{"compound": "ScRh2NiB", "space_group": "P4/mmm", "system": "+3% biaxial strain in the (110) plane", "method": "DFT-r2SCAN", "a-axis length [Å]": 4.118, "c-axis lattice parameter [Å]": 3.973, "theoretical density [g cm⁻³]": 7.904, "average nearest-neighbor distance [Å]": 2.185, "shortest center-to-vertex distance in the B coordination polyhedron [Å]": 1.986, "maximum distance from B to its first-shell neighbors [Å]": 2.059}
{"compound": "AgCu3", "system": "(110) surface slab, about 8 Å thick ({100} on the underlying cubic axes)", "method": "DFT-PBEsol", "a-axis length [Å]": 3.783, "cell length b [Å]": 7.107, "average nearest-neighbor distance [Å]": 2.482, "separation of the outermost nuclei along the surface normal [Å]": 6.027}
{"compound": "HfSn2Te6", "space_group": "P-3m1, No. 164", "system": "+2% biaxial strain in the (0001) plane", "method": "r2SCAN+D3(BJ)", "a-axis length [Å]": 4.144, "c-axis lattice parameter [Å]": 19.77, "theoretical density [g cm⁻³]": 6.671, "average nearest-neighbor distance [Å]": 2.942, "shortest center-to-vertex distance in the Te coordination polyhedron [Å]": 2.916, "maximum distance from Te to its first-shell neighbors [Å]": 2.958}
{"compound": "stibnite (antimony trisulfide)", "system": "Br incorporated on the S sublattice (3-fold site), 1 in 24", "method": "r2SCAN+D3(BJ)", "a-axis length [Å]": 11.44, "cell length b [Å]": 3.900, "c-axis lattice parameter [Å]": 11.19, "mean distance between the dopant and its 3 nearest neighbours [Å]": 2.991, "atomic volume change ΔΩ/Ω_0 [%]": 1.488}
{"compound": "SrAgSi", "space_group": "P63/mmc", "system": "As substituting for Si, 1 in 8", "method": "DFT-r2SCAN", "a-axis length [Å]": 4.366, "c-axis lattice parameter [Å]": 9.165, "mean distance between the dopant and its 3 nearest neighbours [Å]": 2.587, "atomic volume change ΔΩ/Ω_0 [%]": -0.196}
{"compound": "SrPdCl6", "space_group": "R-3m, No. 166", "method": "r2SCAN+D3(BJ)", "remark": "doubtful", "a-axis length [Å]": 9.519}
{"compound": "Ir4CoAl5", "space_group": "P4/mmm, No. 123", "system": "Fe incorporated on the Co sublattice, 1 in 4", "method": "DFT-r2SCAN", "remark": "doubtful", "a-axis length [Å]": 2.962, "c-axis lattice parameter [Å]": 14.86, "mean distance between the dopant and its 8 nearest neighbours [Å]": 2.488, "atomic volume change ΔΩ/Ω_0 [%]": 0.134}
{"compound": "bismuth oxysulfide", "space_group": "Pnnm, No. 58", "system": "at 12 GPa", "method": "DFT-r2SCAN", "a-axis length [Å]": 3.728, "cell length b [Å]": 11.51, "c-axis lattice parameter [Å]": 3.728, "theoretical density [g cm⁻³]": 10.01, "average nearest-neighbor distance [Å]": 2.423, "shortest center-to-vertex distance in the S coordination polyhedron [Å]": 3.087, "lab value": "Bi2O2S (Pnnm): a = 3.874 Å (X-ray diffraction, on the paper's own axes)"}
{"compound": "Mn2FeGeN", "space_group": "I4/mcm, No. 140", "method": "DFT-PBEsol", "a-axis length [Å]": 5.199, "c-axis lattice parameter [Å]": 7.480}
{"compound": "Ba6Zn2AgIn3", "space_group": "Immm, No. 71", "method": "DFT-r2SCAN", "remark": "doubtful: the k-mesh, or the interpolation on it, may be too coarse", "a-axis length [Å]": 5.932, "cell length b [Å]": 8.330, "c-axis lattice parameter [Å]": 17.80}
{"compound": "NbSe2", "space_group": "P63/mmc", "system": "Sb substituting for Se (site 2 of 2), 1 in 32", "method": "r2SCAN+D3(BJ)", "a-axis length [Å]": 3.471, "c-axis lattice parameter [Å]": 24.96, "mean distance between the dopant and its 3 nearest neighbours [Å]": 2.813, "atomic volume change ΔΩ/Ω_0 [%]": -0.098}
{"compound": "hexagonal manganese arsenide", "method": "LAK", "a-axis length [Å]": 3.834, "c-axis lattice parameter [Å]": 5.888, "lab value": "a = 3.722, c = 5.702 Å (B8_1, phase stable up to 27 C)"}
{"compound": "D022 NbPd3", "space_group": "I4/mmm", "method": "DFT-r2SCAN", "a-axis length [Å]": 3.901, "c-axis lattice parameter [Å]": 8.027, "lab value": "a = 3.895, c = 7.913 Å (D022)"}
{"compound": "hafnium oxide", "space_group": "Pmn21, No. 31", "method": "DFT-HSE06", "a-axis length [Å]": 3.428, "cell length b [Å]": 5.158, "c-axis lattice parameter [Å]": 3.780, "theoretical density [g cm⁻³]": 10.46, "average nearest-neighbor distance [Å]": 2.074, "average distance from Hf to its 7 nearest neighbors [Å]": 2.154, "lab value": "HfO2 (phase not stated): density 10.2 g/cm³"}
{"compound": "tantalum pentoxide", "space_group": "Cmmm, No. 65", "system": "+0.8% biaxial strain in the (010) plane", "method": "DFT-r2SCAN", "a-axis length [Å]": 3.869, "cell length b [Å]": 12.97, "c-axis lattice parameter [Å]": 3.889, "theoretical density [g cm⁻³]": 7.520, "average nearest-neighbor distance [Å]": 1.940, "shortest center-to-vertex distance in the Ta coordination polyhedron [Å]": 1.898, "lab value": "unstrained Ta2O5 (phase not stated): density 8.2 g/cm³ (given as specific gravity)"}
{"compound": "InGa3Al4P8", "space_group": "P1", "system": "Si substituting for Ga (site 2 of 3), 1 in 6", "method": "DFT-r2SCAN", "a-axis length [Å]": 3.931, "cell length b [Å]": 8.653, "c-axis lattice parameter [Å]": 10.28, "mean distance between the dopant and its 4 nearest neighbours [Å]": 2.279, "atomic volume change ΔΩ/Ω_0 [%]": -0.815}